crystal  space group  method  remark  ΔH_f [eV/atom]  experiment
KVWCl6 (potassium vanadium tungsten chloride)  P312  r2SCAN+U+rVV10  -  -1.53  -
aluminum oxychloride  Pmmn  HSE06+D3  -  -2.57  formation enthalpy -794.8 kJ/mol (powder, 298 K, solution calorimetry)
Li7Si2 (lithium silicide)  R-3m  DFT (PBEsol)  -  -0.20  -
Ca2PtPb intermetallic  P4/mmm  DFT (LDA)  -  -0.77  -
LiFe2Co4Al  P4/mmm  DFT (r2SCAN)  -  -0.10  -
Li2VSiO5  P4/nmm  DFT (PBE)  -  -2.48  -
tantalum ditelluride  P63mc  DFT (LDA)  doubtful: it includes the strain energy of another functional's geometry  -0.29  -
BaNdCr2O6 (barium neodymium chromium oxide)  P4/mmm  DFT (PBE)  -  -2.52  -